r²SCAN+rVV10 shifted to the HSE06 gap gives CuK4CsAs2 (No. 194) a n∞ of 2.43, an ε∞ of 5.89, a refractive index at a wavelength of 589 nm of 3.15, a birefringence in the long-wavelength limit of 0.394, a Δn(589 nm) of 0.943 and a lowest photon energy with direct absorption coefficient α_dir ≥ 1 μm⁻¹ of 1.76 eV.
r²SCAN shifted to the HSE06 gap gives Li4PbPdO6 (C2) a n∞ of 2.22, an ε∞ of 4.91, a refractive index at a wavelength of 589 nm of 2.32, a birefringence in the long-wavelength limit of 0.113, a Δn(589 nm) of 0.131 and an Abbe number Vd of 16.
r²SCAN shifted to the HSE06 gap with spin–orbit coupling gives CdTl2GeTe4 (No. 121) a n∞ of 3.55, an ε∞ of 12.6, a refractive index at a wavelength of 589 nm of 3.89, a birefringence in the long-wavelength limit of 0.093, a Δn(589 nm) of 0.630 and a lowest photon energy with direct absorption coefficient α_dir ≥ 1 μm⁻¹ of 1.07 eV.
r²SCAN+U shifted to the HSE06 gap gives Tb3Fe5O12 (Ia-3d) (remark: 4f levels left out) a n∞ of 2.10, an ε∞ of 4.41, a refractive index at a wavelength of 589 nm of 2.17, an Abbe number Vd of 20, a lowest photon energy with direct absorption coefficient α_dir ≥ 1 μm⁻¹ of 3.86 eV and a computed E_onset − Eg of 0.67 eV.
r²SCAN shifted to the HSE06 gap predicts that AlInTeO6 (No. 163) has a n∞ of 1.88, an ε∞ of 3.54, a refractive index at a wavelength of 589 nm of 1.91, a birefringence in the long-wavelength limit of 0.051, a Δn(589 nm) of 0.051 and an Abbe number Vd of 42.
r²SCAN shifted to the HSE06 gap gives rhombohedral alite (Ca3SiO5) a n∞ of 1.71, an ε∞ of 2.92, a refractive index at a wavelength of 589 nm of 1.73, a birefringence in the long-wavelength limit of 0.004, a Δn(589 nm) of 0.004 and an Abbe number Vd of 49. Measurements on it find a refractive index of 1.723 (hatrurite, at 589 nm, in the basal plane) and a size of the birefringence of 0.006 (hatrurite, at 589 nm, approximate value, natural mineral).
r²SCAN+U shifted to the HSE06 gap gives Tl4Ni7(PO4)6 (Cm) a n∞ of 1.91, an ε∞ of 3.65, a refractive index at a wavelength of 589 nm of 1.95, a birefringence in the long-wavelength limit of 0.047, a Δn(589 nm) of 0.058 and an Abbe number Vd of 31.
r²SCAN shifted to the HSE06 gap predicts that Rb2MoAs2O9 (P-1) has a n∞ of 1.76, an ε∞ of 3.09, a refractive index at a wavelength of 589 nm of 1.79, a birefringence in the long-wavelength limit of 0.111, a Δn(589 nm) of 0.122 and an Abbe number Vd of 30.
r²SCAN shifted to the HSE06 gap gives RhBiO3 (No. 161) a n∞ of 3.01, an ε∞ of 9.03, a refractive index at a wavelength of 589 nm of 3.47, a birefringence in the long-wavelength limit of 0.134, a Δn(589 nm) of 0.244 and a lowest photon energy with direct absorption coefficient α_dir ≥ 1 μm⁻¹ of 2.40 eV.
r²SCAN+rVV10 shifted to the HSE06 gap predicts that BeKRbBr4 (No. 11) has a n∞ of 1.71, an ε∞ of 2.94, a refractive index at a wavelength of 589 nm of 1.74, a birefringence in the long-wavelength limit of 0.005, a Δn(589 nm) of 0.005 and an Abbe number Vd of 41.
r²SCAN shifted to the HSE06 gap gives VLa3CaO8 (No. 63) a n∞ of 1.98, an ε∞ of 3.92, a refractive index at a wavelength of 589 nm of 2.02, a birefringence in the long-wavelength limit of 0.038, a Δn(589 nm) of 0.041 and an Abbe number Vd of 32.
r²SCAN shifted to the HSE06 gap gives BiCu3S3 (P212121) a n∞ of 3.04, an ε∞ of 9.24, a refractive index at a wavelength of 589 nm of 3.68, a birefringence in the long-wavelength limit of 0.141, a Δn(589 nm) of 0.284 and a lowest photon energy with direct absorption coefficient α_dir ≥ 1 μm⁻¹ of 2.02 eV.
r²SCAN+U+rVV10 shifted to the HSE06 gap predicts that Fe2HBr6 (No. 2) has a n∞ of 1.98, an ε∞ of 3.92, a refractive index at a wavelength of 589 nm of 2.22, a birefringence in the long-wavelength limit of 0.185, a Δn(589 nm) of 0.269 and a lowest photon energy with direct absorption coefficient α_dir ≥ 1 μm⁻¹ of 2.19 eV.
r²SCAN+rVV10 shifted to the HSE06 gap gives HF (Cmcm) a n∞ of 1.32, an ε∞ of 1.75, a refractive index at a wavelength of 589 nm of 1.33, a birefringence in the long-wavelength limit of 0.101, a Δn(589 nm) of 0.102 and an Abbe number Vd of 140.
r²SCAN shifted to the HSE06 gap gives Li2GeO3 (No. 12) a n∞ of 1.78, an ε∞ of 3.16, a refractive index at a wavelength of 589 nm of 1.80, a birefringence in the long-wavelength limit of 0.036, a Δn(589 nm) of 0.038 and an Abbe number Vd of 64. Experiment gives Li2GeO3 (Cmc21) a refractive index of 1.7 (at 589 nm).
r²SCAN+U shifted to the HSE06 gap predicts that CrLaO3 (No. 167) has a n∞ of 2.17, an ε∞ of 4.72, a refractive index at a wavelength of 589 nm of 2.22, a birefringence in the long-wavelength limit of 0.041, a Δn(589 nm) of 0.043 and an Abbe number Vd of 35.
r²SCAN+rVV10 shifted to the HSE06 gap gives C24H26N4S2 (No. 2) a n∞ of 1.93, an ε∞ of 3.72, a refractive index at a wavelength of 589 nm of 2.12, a birefringence in the long-wavelength limit of 0.645, a Δn(589 nm) of 1.041 and a lowest photon energy with direct absorption coefficient α_dir ≥ 1 μm⁻¹ of 2.84 eV.
r²SCAN shifted to the HSE06 gap predicts that skutterudite CoAs3 (No. 204) has a n∞ of 4.37, an ε∞ of 19.1, a refractive index at a wavelength of 589 nm of 5.51, a lowest photon energy with direct absorption coefficient α_dir ≥ 1 μm⁻¹ of 0.71 eV, a computed E_onset − Eg of 0.10 eV and a lowest photon energy with direct absorption coefficient α_dir ≥ 10 μm⁻¹ of 2.02 eV. When CoAs3 (Im-3) is measured, the electronic permittivity is 26.25.
r²SCAN+rVV10 shifted to the HSE06 gap gives Rb2KGaBr4 (P2/m) a n∞ of 1.77, an ε∞ of 3.13, a refractive index at a wavelength of 589 nm of 1.82, a birefringence in the long-wavelength limit of 0.011, a Δn(589 nm) of 0.012 and an Abbe number Vd of 22.
r²SCAN+rVV10 shifted to the HSE06 gap gives HgZnSe2 (Pnma) a n∞ of 2.59, an ε∞ of 6.73, a refractive index at a wavelength of 589 nm of 2.89, a birefringence in the long-wavelength limit of 0.335, a Δn(589 nm) of 0.520 and a lowest photon energy with direct absorption coefficient α_dir ≥ 1 μm⁻¹ of 1.25 eV.
r²SCAN shifted to the HSE06 gap gives GdCmZr2O7 (No. 74) a n∞ of 2.05, an ε∞ of 4.20, a refractive index at a wavelength of 589 nm of 2.09, a birefringence in the long-wavelength limit of 0.002, a Δn(589 nm) of 0.003 and an Abbe number Vd of 40.
r²SCAN+rVV10 shifted to the HSE06 gap gives C11H6N2O (No. 14) a n∞ of 1.80, an ε∞ of 3.26, a refractive index at a wavelength of 589 nm of 1.87, a birefringence in the long-wavelength limit of 0.349, a Δn(589 nm) of 0.387 and an Abbe number Vd of 16.
r²SCAN+rVV10 shifted to the HSE06 gap gives ordered K2.5Na0.5OCl (No. 38) a n∞ of 1.61, an ε∞ of 2.59, a refractive index at a wavelength of 589 nm of 1.66, a birefringence in the long-wavelength limit of 0.005, a Δn(589 nm) of 0.008 and a lowest photon energy with direct absorption coefficient α_dir ≥ 1 μm⁻¹ of 2.73 eV.
r²SCAN+rVV10 shifted to the HSE06 gap gives Rb3CePu2Te6 (C2/m) a n∞ of 2.27, an ε∞ of 5.17, a refractive index at a wavelength of 589 nm of 2.42, a birefringence in the long-wavelength limit of 0.178, a Δn(589 nm) of 0.260 and a lowest photon energy with direct absorption coefficient α_dir ≥ 1 μm⁻¹ of 2.79 eV.